Calculated properties

AuCeBaSe2S (space group Cmcm)
functional: r2SCAN+rVV10
magnetic moment per atom: 0.00 Bohr magnetons per atom

ZnLu2O4 (space group C2/m)
functional: r2SCAN meta-GGA
average phonon frequency of the Lu atoms: 141 cm^-1
average phonon frequency of the Zn atoms: 178 cm^-1
average phonon frequency of the O atoms: 426 cm^-1

Mn6NiGaN2 (space group Fm-3m)
functional: r2SCAN meta-GGA
stiffness coefficient c11: 291 GPa
stiffness coefficient c12: 75.2 GPa
stiffness coefficient c44: 85.2 GPa

Co(CH4N2S)2(SCN)2 (space group P-1)
functional: r2SCAN+rVV10
magnetic moment per atom: 0.00 Bohr magnetons per atom

MoTiHgO6 (space group P3)
functional: r2SCAN meta-GGA
energy offset between the first and second valence bands: 0.11 eV

Ca3Zn9Ga2 (space group Immm)
functional: r2SCAN meta-GGA
abs. cross section per particle volume (small sphere in water, 400–700 nm): 14 μm²/μm³
abs. cross section per particle volume (small sphere in water, 700–1350 nm): 3.5 μm²/μm³

Rb2CdCl4 (space group I4/mmm), interstitial Rb
functional: r2SCAN+rVV10 with HSE06 band edges
remark: further charges may be stable
no. of unpaired electrons for defect charge +1: 0.00
no. of unpaired electrons for defect charge 0: 1

YMnW2O8 (space group P-1)
functional: r2SCAN+U
stiffness coefficient c44: 40.0 GPa
stiffness coefficient c55: 59.4 GPa
stiffness coefficient c66: 55.4 GPa
stiffness coefficient c14: -2.4 GPa
stiffness coefficient c15: 1.2 GPa
stiffness coefficient c16: 2.5 GPa

CoBa2SbO6 (space group I4/mmm)
functional: r2SCAN+U
modulus of the cobalt nuclear quadrupole coupling e²Qq/h: 92.0 MHz
highest Co NQR frequency: 19.7 MHz
electric field gradient V_zz at Sb: 12.4 ×10²¹ V/m²
asymmetry parameter of the electric field gradient at Sb: 0.00
modulus of the antimony nuclear quadrupole coupling e²Qq/h: 163 MHz
highest Sb NQR frequency: 48.8 MHz

thortveitite (Sc2Si2O7) (space group C2/m), Ti substituting for Si, 1 in 8
functional: DFT (PBEsol)
substitutional energy: -0.35 eV

potassium ferrite (space group Pbca)
functional: vdW-DF2
a: 5.699 Å
cell length b: 11.399 Å
cell parameter along the c axis: 16.182 Å
observed: a = 5.577, b = 11.227, c = 15.89 Å (diffraction, on the paper's own axes)

CaPd2Ag4 (space group I4/mmm)
functional: r2SCAN meta-GGA
free-carrier plasma energy without interband screening: 5.00 eV
minimum unscreened ħω_p over polarizations: 4.39 eV
lowest plasmon frequency: 7.92 eV
quasi-static Q_LSPR (−ε_1/ε_2) at 633 nm: 0.74
solar absorptance of an opaque sample: 34 %
T_lum (film thickness 10 nm): 38 %

BaAu2Bi4 (space group P42/mnm)
functional: r2SCAN+rVV10
shear modulus: 14.5 GPa
elastic modulus: 40.2 GPa
Poisson ratio (ν): 0.39
volumetric mass density: 11 g cm⁻³
modulus of hydrostatic compression: 58.8 GPa
universal anisotropy index A^U: 0.61

Cs2GeP2 (space group Ibam), (100)-plane biaxial strain: -2.4%
functional: DFT-LDA
calculated minimum direct band gap: 1.368 eV

Sb2OSe2 (space group Cmc21)
functional: r2SCAN meta-GGA
band gap pressure coefficient: -30.4 meV/GPa
calculated dE_g/d ln V: 1.20 eV
calculated V(∂E_g^dir/∂V): 0.17 eV
modulus of hydrostatic compression: 39.4 GPa

Pd5Sc (space group Cmmm)
functional: r2SCAN meta-GGA
mean Sc Bader volume: 9.7 Å3
mean Pd Bader volume: 16.6 Å3

Cr3O13P3 (space group P21/m)
functional: r2SCAN+U
mean atomic volume: 12.2 Å³ per atom

Al9GaMg2 (space group P4/mmm)
functional: r2SCAN meta-GGA
mean atomic volume: 16.9 Å³ per atom

ZnMgSe2 (space group Pmn21), at T = 300 K
functional: r2SCAN+rVV10
median free path of the heat carriers: 86 nm
median group velocity v_g of the heat carriers: 2.0 km/s
τ_median of heat-conducting phonons: 45 ps

potassium Kurrol's salt (KPO3) (space group P21/c)
functional: r2SCAN meta-GGA
m_e* at 15° from [101]: 0.59 m₀
effective electron mass m*_e (⊥ to that direction): 0.54 m₀

YRhPd2B (space group P4/mmm)
functional: r2SCAN meta-GGA
D(E_F): 0.67 per eV per atom

dicesium disulfide (space group Immm)
functional: r2SCAN and r2SCAN+rVV10
highest polar LO phonon frequency: 170 cm^-1

C12H12Br2MnN4O2 (space group C2/c)
functional: HSE06 hybrid DFT
calculated electronic band gap: 2.71 eV

InCd2N (space group R-3m)
functional: HSE06 hybrid DFT
density of states within about 0.2 eV of the Fermi energy: 0.249 states/eV per atom
Fermi-surface average of v_F: 6.786 10⁵ m/s